DFT results

magnesium metavanadate (MgV2O6) in Amm2 by DFT-r2SCAN -> molar heat capacity at constant volume at 50 K 27.9 J/(mol K), molar heat capacity at constant volume at 100 K 63.9 J/(mol K), molar heat capacity at constant volume at 200 K 123.3 J/(mol K), molar heat capacity at constant volume at 298 K 158.4 J/(mol K), molar heat capacity at constant volume at 600 K 201.6 J/(mol K), molar heat capacity at constant volume at 1000 K 215.1 J/(mol K); vs measured: MgV2O6 (C2/m): heat capacity = 39.47 cal/(mol K) (298 K)
Rb$_2$MnCl$_6$ in Fm-3m by r²SCAN+U+rVV10 -> molar heat capacity at constant volume at 50 K 85.5 J/(mol K), molar heat capacity at constant volume at 100 K 149.4 J/(mol K), molar heat capacity at constant volume at 200 K 197.1 J/(mol K), molar heat capacity at constant volume at 298 K 210.6 J/(mol K), molar heat capacity at constant volume at 600 K 220.5 J/(mol K), molar heat capacity at constant volume at 1000 K 223.2 J/(mol K)
YCu$_2$In in Pmma by DFT-r2SCAN -> energy above hull (E$_{hull}$) 36 meV per atom, cohesive energy per atom 3.94 eV atom⁻¹, electronic density of states at the Fermi level N(E$_F$) 0.56 per eV per atom, bare linear specific-heat coefficient γ$_b$ 5.24 mJ/(mol K²), ρ$_{calc}$ 7.38 g cm⁻³
2H delafossite cuprous chromite (CuCrO2) by r²SCAN+U, quasi-harmonic to first order, at constant pressure, with the electrons' part, if any -> r2SCAN+U isobaric heat capacity at 300 K 74.8 J/(mol K); vs measured: CuCrO2 (R-3m): heat capacity = 76.52 J/(mol K) (powder, 298.15 K, DSC and drop calorimetry)
amorphous 34.2In$_2$O$_3$·38.9SnO$_2$·16.1ZnO·10.7GeO$_2$ by r²SCAN+rVV10 (remark: a learned potential made the glass) -> vibrational contribution to the entropy at 300 K 2.56 k_B per atom, zero-point energy 64.2 meV per atom
MgScZr$_2$N$_4$ in Imma by DFT-r2SCAN -> energy above hull (E$_{hull}$) 17 meV per atom, cohesive energy per atom 6.38 eV atom⁻¹, electronic density of states at the Fermi level N(E$_F$) 0.15 per eV per atom, bare linear specific-heat coefficient γ$_b$ 2.88 mJ/(mol K²), ρ$_{calc}$ 5.52 g cm⁻³
NbZnGa in P63/mmc by PBEsol+DMFT -> electronic specific heat coefficient 8.043 mJ/(mol K²)
AgSbTeSe in Cm by r²SCAN+rVV10 -> energy above hull (E$_{hull}$) 80 meV per atom, cohesive energy per atom 2.89 eV atom⁻¹, electronic density of states at the Fermi level N(E$_F$) 0.018 per eV per atom, bare linear specific-heat coefficient γ$_b$ 0.16 mJ/(mol K²), ρ$_{calc}$ 6.64 g cm⁻³, energy of formation including the spin-orbit interaction -0.095 eV atom⁻¹
Sc$_2$HfInC in P4/mmm by DFT-r2SCAN -> energy above hull (E$_{hull}$) 25 meV per atom, cohesive energy per atom 5.62 eV atom⁻¹, electronic density of states at the Fermi level N(E$_F$) 0.39 per eV per atom, bare linear specific-heat coefficient γ$_b$ 4.60 mJ/(mol K²), ρ$_{calc}$ 7.11 g cm⁻³, energy of formation including the spin-orbit interaction -0.737 eV atom⁻¹
Ti5Sn3 in P63/mcm by DFT-r2SCAN -> energy above hull (E$_{hull}$) 0.0 meV per atom, cohesive energy per atom 4.54 eV atom⁻¹, electronic density of states at the Fermi level N(E$_F$) 0.67 per eV per atom, bare linear specific-heat coefficient γ$_b$ 12.72 mJ/(mol K²), ρ$_{calc}$ 6.51 g cm⁻³, energy of formation including the spin-orbit interaction -0.389 eV atom⁻¹
MoCrNiRh in Pmmm by DFT-r2SCAN -> energy above hull (E$_{hull}$) 97 meV per atom, cohesive energy per atom 4.82 eV atom⁻¹, electronic density of states at the Fermi level N(E$_F$) 0.68 per eV per atom, bare linear specific-heat coefficient γ$_b$ 6.44 mJ/(mol K²), ρ$_{calc}$ 9.85 g cm⁻³
Sc$_4$Sb$_2$AsSe in P2/m by DFT-r2SCAN -> energy above hull (E$_{hull}$) 27 meV per atom, cohesive energy per atom 4.74 eV atom⁻¹, electronic density of states at the Fermi level N(E$_F$) 0.28 per eV per atom, bare linear specific-heat coefficient γ$_b$ 5.28 mJ/(mol K²), ρ$_{calc}$ 5.24 g cm⁻³, energy of formation including the spin-orbit interaction -1.418 eV atom⁻¹
orthorhombic lanthanum indate (LaInO3) in Pnma by r²SCAN, quasi-harmonic to first order, at constant pressure, with the electrons' part, if any -> constant-pressure heat capacity C$_p$ at 300 K computed with the r2SCAN functional 105.5 J/(mol K)
BaSrLa$_2$Se$_4$ in P2/m by r²SCAN+rVV10 -> energy above hull (E$_{hull}$) 46 meV per atom, cohesive energy per atom 5.22 eV atom⁻¹, electronic density of states at the Fermi level N(E$_F$) 0.44 per eV per atom, bare linear specific-heat coefficient γ$_b$ 8.24 mJ/(mol K²), ρ$_{calc}$ 5.62 g cm⁻³
La$_6$O$_5$N in C2/m by DFT-r2SCAN -> energy above hull (E$_{hull}$) 1 meV per atom, cohesive energy per atom 6.39 eV atom⁻¹, electronic density of states at the Fermi level N(E$_F$) 0.42 per eV per atom, bare linear specific-heat coefficient γ$_b$ 11.8 mJ/(mol K²), ρ$_{calc}$ 7.42 g cm⁻³
amorphous Sb$_{24}$Te$_{26}$Se$_{22}$S$_{28}$ by r²SCAN+rVV10 (remark: a learned potential made the glass) -> vibrational contribution to the entropy at 300 K 5.20 k_B per atom, zero-point energy 24.9 meV per atom
Ca$_2$Au$_4$ZnGe$_3$ in P-4m2 by DFT-r2SCAN -> energy above hull (E$_{hull}$) 45 meV per atom, cohesive energy per atom 3.59 eV atom⁻¹, electronic density of states at the Fermi level N(E$_F$) 0.39 per eV per atom, bare linear specific-heat coefficient γ$_b$ 9.1 mJ/(mol K²), ρ$_{calc}$ 9.45 g cm⁻³, energy of formation including the spin-orbit interaction -0.512 eV atom⁻¹
PdGa$_2$Se$_4$ in Pnnm by PET-MAD, harmonic, at constant volume, on a structure that the potential relaxed and DFT didn't -> lattice specific heat C$_v$ at 298 K (harmonic phonons, ML potential) 165.2 J/(mol K)
CuAlSiSe$_4$ in I-4 by DFT-r2SCAN -> molar heat capacity at constant volume at 50 K 52.5 J/(mol K), molar heat capacity at constant volume at 100 K 100.1 J/(mol K), molar heat capacity at constant volume at 200 K 142.8 J/(mol K), molar heat capacity at constant volume at 298 K 158.2 J/(mol K), molar heat capacity at constant volume at 600 K 170.1 J/(mol K), molar heat capacity at constant volume at 1000 K 172.9 J/(mol K)
TiW$_2$CrN$_2$(110) surface in P4mm, 6.3-Å-thick slab by PBEsol+DMFT -> electronic specific heat coefficient 10.596 mJ/(mol K²)
Cu$_4$InGe in F-43m by DFT-r2SCAN -> energy above hull (E$_{hull}$) 115 meV per atom, cohesive energy per atom 3.55 eV atom⁻¹, electronic density of states at the Fermi level N(E$_F$) 0.23 per eV per atom, bare linear specific-heat coefficient γ$_b$ 3.24 mJ/(mol K²), ρ$_{calc}$ 8.61 g cm⁻³
La2RuFeSi4 in Amm2, (010) surface, 4.2 Å film by PBEsol+DMFT -> electronic specific heat coefficient 23.400 mJ/(mol K²)
Ta2NbGe2 in P4/mbm, (100) surface, 3.4 Å film by PBEsol+DMFT -> electronic specific heat coefficient 16.890 mJ/(mol K²)
K$_2$LiAlP$_2$ in Ibam by DFT-r2SCAN -> S$_{vib}$(50 K) 13.2 J/(mol K), S$_{vib}$(100 K) 49.8 J/(mol K), S$_{vib}$(200 K) 118.8 J/(mol K), S$_{vib}$(298 K) 169.8 J/(mol K), S$_{vib}$(600 K) 268.2 J/(mol K), S$_{vib}$(1000 K) 343.2 J/(mol K)